First-principles data

Sr$_2$RuRhFe$_2$Si$_4$ (C222)
functional: r2SCAN
remark: without LO-TO splitting
ω$_{max}$(Γ): 443 cm^-1

RhSbSe (P213), holes
functional: r²SCAN+SOC
remark: The undoped crystal's own electrons and holes change the coefficient by 10 μV/K or more up to 10¹⁹ per cm³ at 900 K, and the second set's often at heavier doping and lower temperature too. Those values hang on the gap, and on giving electrons and holes the same relaxation time. r2SCAN usually makes a gap too narrow. HSE06 gives these bands a gap of 1.13 eV
Seebeck coefficient at room temperature and a carrier concentration of 1e+18 cm⁻³: 546 μV/K
Seebeck coefficient at room temperature and a carrier concentration of 1e+19 cm⁻³: 350 μV/K
Seebeck coefficient at room temperature and a carrier concentration of 1e+20 cm⁻³: 177 μV/K
Seebeck coefficient at room temperature and a carrier concentration of 1e+21 cm⁻³: 58 μV/K

In$_5$S$_5$Br (Pmn2$_1$)
functional: r2SCAN
maximum polar-mode LO frequency ω$_{LO}$: 332 cm^-1

BaCuScSe$_3$ (Cmcm)
functional: r²SCAN+SOC
remark: The undoped crystal's own electrons and holes change the coefficient by 10 μV/K or more up to 10¹⁸ per cm³ at 900 K, and the second set's often at heavier doping and lower temperature too. Those values hang on the gap, and on giving electrons and holes the same relaxation time. r2SCAN usually makes a gap too narrow. HSE06 gives these bands a gap of 1.37 eV
intrinsic σ/τ along the a axis at 600 K: 0.0023 ×10¹⁸ per Ω m s
intrinsic σ/τ along the a axis at 900 K: 0.063 ×10¹⁸ per Ω m s
intrinsic electrical conductivity in the b direction divided by the relaxation time at 600 K: 0.00066 ×10¹⁸ per Ω m s
intrinsic electrical conductivity in the b direction divided by the relaxation time at 900 K: 0.017 ×10¹⁸ per Ω m s
undoped electrical conductivity over relaxation time along the c axis at 600 K: 0.00095 ×10¹⁸ per Ω m s
undoped electrical conductivity over relaxation time along the c axis at 900 K: 0.026 ×10¹⁸ per Ω m s

(11-1) AgSnO5As surface (No. 15), O-terminated, with Sn beneath, from the bulk band edges
functional: r2SCAN
surface IP: 6.26 eV

CuSc$_4$AlTe$_8$ (P$\bar{4}$2m)
functional: r²SCAN+rVV10+SOC
E$_{form}$: -0.86 eV atom⁻¹

MnNi$_6$Ga (P4/mmm)
functional: r2SCAN
elastic constant C$_{11}$: 264 GPa
elastic constant C$_{12}$: 154 GPa
elastic constant C$_{13}$: 161 GPa
elastic constant C$_{33}$: 258 GPa
elastic constant C$_{44}$: 136 GPa
elastic constant C$_{66}$: 134 GPa

Sc$_3$Zr$_3$MnAs$_2$ (P$\bar{6}$2m)
functional: r2SCAN
V/N: 20.4 A^3/atom

Ti$_2$Ni$_2$Al (P4$_2$/mnm)
functional: r2SCAN
elastic constant C$_{11}$: 244 GPa
elastic constant C$_{12}$: 121 GPa
elastic constant C$_{13}$: 125 GPa
elastic constant C$_{33}$: 235 GPa
elastic constant C$_{44}$: 64.2 GPa
elastic constant C$_{66}$: 85.3 GPa

MgY4Zn2Al (R-3m)
functional: PBEsol
lowest q = 0 optical phonon frequency ν$_{opt}$ (minus sign if imaginary): 80.29 cm^-1

Ba2SrSnO (Imma)
functional: r²SCAN+SOC
remark: The undoped crystal's own electrons and holes change the coefficient by 10 μV/K or more up to 10¹⁹ per cm³ at 300 K, up to 10²⁰ at 600 K and up to 10²⁰ at 900 K, and the second set's often at heavier doping and lower temperature too. Those values, of which some even have their sign reversed, hang on the overlap, and on giving electrons and holes the same relaxation time. r2SCAN can close a real gap. HSE06 gives these bands no gap
intrinsic S$_{cc}$(300 K): -44 μV/K
intrinsic S$_{cc}$(600 K): -35 μV/K
intrinsic S$_{cc}$(900 K): -21 μV/K

tungsten diselenide (WSe$_2$) (P$\bar{6}$m2), under 8 GPa pressure
functional: rev-vdW-DF2
hole effective mass (harmonic mean over directions): 1.150 m_e
expt.: WSe2 (1H monolayer, P63/mmc): hole mass 0.4 m_e (monolayer, doped, scanning SET compressibility)

3R-copper gallium oxide, electrons as charge carriers
functional: HSE06+SOC
Seebeck coefficient at 600 K and a carrier concentration of 1e+18 cm⁻³: -488 μV/K
Seebeck coefficient at 600 K and a carrier concentration of 1e+19 cm⁻³: -293 μV/K
Seebeck coefficient at 600 K and a carrier concentration of 1e+20 cm⁻³: -120 μV/K

Tl$_3$USb$_3$S$_8$ (R$\bar{3}$m)
functional: r²SCAN+rVV10
abs(m$_{spin}$) on U (SOC): 1.75 Bohr magnetons

2H-WS2 (P63/mmc), O on S's site next to a vacancy of S
functional: HSE06
remark: shallow levels aren't counted
highest thermodynamically stable charge state: 0 e
minimum stable defect charge q: -1 e

MgNi3Si2 (P6/mmm)
functional: r2SCAN
interband imaginary permittivity ε″ at 0.5 eV: 35
interband imaginary permittivity ε″ at 0.75 eV: 18
interband imaginary permittivity ε″ at 1 eV: 21
interband imaginary permittivity ε″ at 1.25 eV: 25
interband imaginary permittivity ε″ at 1.5 eV: 20
interband imaginary permittivity ε″ at 2 eV: 21